Computed values

formula	space group	system	method	remark	result	expt.
D022 titanium trialuminide	I4/mmm, No. 139	indium at the titanium position (In_{Ti}), 1 out of 16	r2SCAN meta-GGA	-	lattice parameter a 3.853 Å; lattice constant c 8.513 Å; average bond length at the dopant site (12 nearest neighbors) 2.907 Å; relative change in volume per atom 0.975 %	-
tetragonal MgPtZn2	I4/mmm, No. 139	-	r2SCAN meta-GGA	-	total e–ph coupling constant 0.30; relative contribution of the three lowest phonon branches to λ 64 %; superconducting critical temperature T_c 0.00 K; anisotropic superconducting transition temperature 0.00 K; electronic heat capacity coefficient renormalised by electron-phonon coupling 2.6 mJ/(K² mol of formula units); density of states at the Fermi level for both spins 0.21 per eV per atom	-
C15H10O3	Cc	-	r²SCAN+rVV10 shifted to the HSE06 gap	-	principal refractive index at 589 nm (axis inclined 46° to c) 1.65; refractive index for 589 nm light polarised parallel to the b-axis 2.24; n (λ = 589 nm, E at 40° to a) 2.24	-
hexagonal ordered InTe0.5Se0.5	P-6m2, No. 187	holes	r²SCAN+SOC	The undoped crystal's own electrons and holes change the coefficient by 10 μV/K or more up to 10¹⁸ per cm³ at 600 K and up to 10¹⁹ at 900 K, and the second set's often at heavier doping and lower temperature too. Those values, of which some even have their sign reversed, hang on the gap, and on giving electrons and holes the same relaxation time. r2SCAN usually makes a gap too narrow. HSE06 gives these bands a gap of 0.59 eV	thermoelectric power (TEP) at 300 K with doping of 1e+18 per cubic centimetre 365 uV/K; thermoelectric power (TEP) at 300 K with doping of 1e+19 per cubic centimetre 183 uV/K; thermoelectric power (TEP) at 300 K with doping of 1e+20 per cubic centimetre 58 uV/K	-
orthorhombic Bi3InSe6	Cmc21, No. 36	-	r²SCAN shifted to the HSE06 gap+SOC	-	long-wavelength refractive index 4.10; high-frequency dielectric constant ε_∞ 16.8; index of refraction n for 589 nm light 4.29; long-wavelength Δn 0.276; optical birefringence at 589 nm 0.192; direct absorption onset at α = 1 μm⁻¹ 1.12 eV	-
tetragonal SrAu4As2	P42/mnm, No. 136	-	r2SCAN meta-GGA	-	mean atomic volume 21 Å3/atom	-
cadmium telluride (100) on top of Rb2HgO2(001)	-	-	r²SCAN+rVV10	-	work of separation 0.36 J/m²; closest atomic contact across the interface 2.12 Å; interface dipole (ID) 1.93 eV	-
In5S5Cl	P21/m	-	HSE06 hybrid DFT	-	calculated energy band gap 1.9 eV	-
hexagonal close-packed titanium	-	uniaxially strained by +1% along [11-20]	MEAM (force field)	-	total energy per atom referenced to zero strain 0.647 meV atom⁻¹; axial stress under uniaxial loading (tensile positive) 1.164 GPa	-
tetragonal CrNiRh2	P4/mmm, No. 123	-	r2SCAN meta-GGA	-	real dielectric function ε_1(633 nm) -2.5; imaginary part of the dielectric function at 633 nm 43	-
SrCuScS3	Cmcm	-	HSE06 hybrid DFT	-	calculated energy band gap 1.9 eV	band gap 2.24 eV (powder, diffuse reflectance)
NaGeS2	P2/m	-	HSE06 hybrid DFT	-	calculated smallest direct gap 2.02 eV; calculated band-gap energy (incl. SOC) 2.02 eV	-
La4O4Se3	Amm2	-	r2SCAN meta-GGA	-	upper bound on the polarization switching barrier 4.1 meV atom⁻¹; upper limit on the depth of the polar energy well 4.1 meV atom⁻¹; ideal polarisation reversal field (upper limit) 11.1 MV/cm; energy of the nonpolar reference structure relative to the polar phase 4.1 meV atom⁻¹	-
ScZrGa6	P4/mmm	-	r2SCAN meta-GGA	-	Fermi-level DOS projected onto Sc 3d orbitals (per eV per Sc atom) 0.38; Fermi-level DOS projected onto Zr 4d orbitals (per eV per Zr atom) 0.37; Fermi-level DOS projected onto Ga 4s orbitals (per eV per Ga atom) 0.080; Fermi-level DOS projected onto Ga 4p orbitals (per eV per Ga atom) 0.16	-
tetragonal HfZrPdZn	P4mm, No. 99	-	optB88-vdW	-	E_form -0.4 eV atom⁻¹	-
rhombohedral MgSc2O	R3m, No. 160	-	r²SCAN+SOC	-	electronic density of states near the Fermi level (within about 0.2 eV) 0.731 states/eV per atom	-
trigonal FeTiSbO6	P-31c, No. 163	-	r²SCAN+U	-	θ_CW -63 K	-
orthorhombic Pb2CdS3	Cmcm, No. 63	-	r2SCAN meta-GGA	-	CBM effective mass 0.50 m_0	-
cubic Ag3TaSe4	P-43m, No. 215	-	r²SCAN+rVV10	-	calculated energy band gap 1.9 eV	-
orthorhombic ordered Mg2.5Zn0.5N2	Pmmn, No. 59	300 K	r2SCAN meta-GGA	-	phonon frequency below which 50% of the heat is carried for a grain size of 100 nm 102 cm-1; phonon frequency below which 90% of the heat is carried for a grain size of 100 nm 352 cm-1	-
trigonal RbNaPbCl6	P312, No. 149	-	r²SCAN+rVV10	-	in-plane (ab) hole effective mass 41 m_0; c-axis hole mass m_h,c 12 m_0	-
ruthenium aluminide (110) on top of InGaAs2(100) [zincblende (110)]	-	-	r²SCAN+rVV10	this method failed a lab check: work of separation	work of separation 2.28 J/m²	-
orthorhombic Ba3Sn2O7	Cmmm, No. 65	-2.4% biaxial (100) strain at constant perpendicular cell length	r2SCAN meta-GGA	-	total energy per atom referenced to zero strain 11.28 meV atom⁻¹; ⟨σ_∥⟩ (tension positive) -4.802 GPa	-
AgTeSe3	C2/m	-	r²SCAN+SOC	The undoped crystal's own electrons and holes change the coefficient by 10 μV/K or more up to 10²⁰ per cm³ at 300 K, up to 10²⁰ at 600 K and up to 10²¹ at 900 K, and the second set's often at heavier doping and lower temperature too. Those values, of which some even have their sign reversed, hang on the overlap, and on giving electrons and holes the same relaxation time. r2SCAN can close a real gap. HSE06 gives these bands a gap of 0.16 eV	thermoelectric power of the undoped crystal along its least conducting principal axis at 300 K -75 uV/K; thermoelectric power of the undoped crystal along its least conducting principal axis at 600 K -101 uV/K; thermoelectric power of the undoped crystal along its least conducting principal axis at 900 K -129 uV/K	-
Y4AuCu2Zn	R-3m	-	HSE06 hybrid DFT	-	electronic density of states near the Fermi level (within about 0.2 eV) 0.535 states/eV per atom	-
cubic Sr4CaTa3O12	Im-3m, No. 229	-	r2SCAN meta-GGA	-	bare plasma frequency ω_pl 2.26 eV; root-mean-square Fermi velocity 3.23 ×10⁵ m/s; λ × ρ_0 32.6 ×10⁻¹⁶ Ω m²	-
tetragonal MoFe8	I4/mmm, No. 139	-	PET-OMat-S (machine-learned potential)	without LO-TO splitting	ω_max(Γ) 294 cm-1	-
cubic Cu3Bi	Pm-3m, No. 221	-	r2SCAN meta-GGA	-	Fermi-level DOS projected onto Cu 3d orbitals (per eV per Cu atom) 0.088; Fermi-level DOS projected onto Bi 6s orbitals (per eV per Bi atom) 0.040; Fermi-level DOS projected onto Bi 6p orbitals (per eV per Bi atom) 0.47	-
orthorhombic CuAl	Pmma, No. 51	-	r2SCAN meta-GGA	-	imaginary dielectric function ε_2 (interband only) at 0.5 eV 56; imaginary dielectric function ε_2 (interband only) at 0.75 eV 65; imaginary dielectric function ε_2 (interband only) at 1 eV 41; imaginary dielectric function ε_2 (interband only) at 1.25 eV 35; imaginary dielectric function ε_2 (interband only) at 1.5 eV 38; imaginary dielectric function ε_2 (interband only) at 2 eV 45	-
cubic GdVF6	Fm-3m, No. 225	-	r²SCAN+U	-	electron density-of-states effective mass 4.1 m_0; effective conduction band density of states (300 K) 2.1e+20 cm⁻³; separation between the lowest conduction band and the next one of the same spin 1.51 eV; energy of the opposite-spin conduction band minimum above the CBM 1.16 eV; effective mass of a hole (m*_h) 17 m_0; valence band DOS mass 15 m_0	-
GaAlSb2	P-4m2	(112) surface	r2SCAN meta-GGA	-	valence band maximum below the vacuum level 4.9 eV	-
cubic Sr4NiFe3O12	Im-3m, No. 229	-	r²SCAN+U	-	Fermi-level density of states 0.22 per eV per atom	-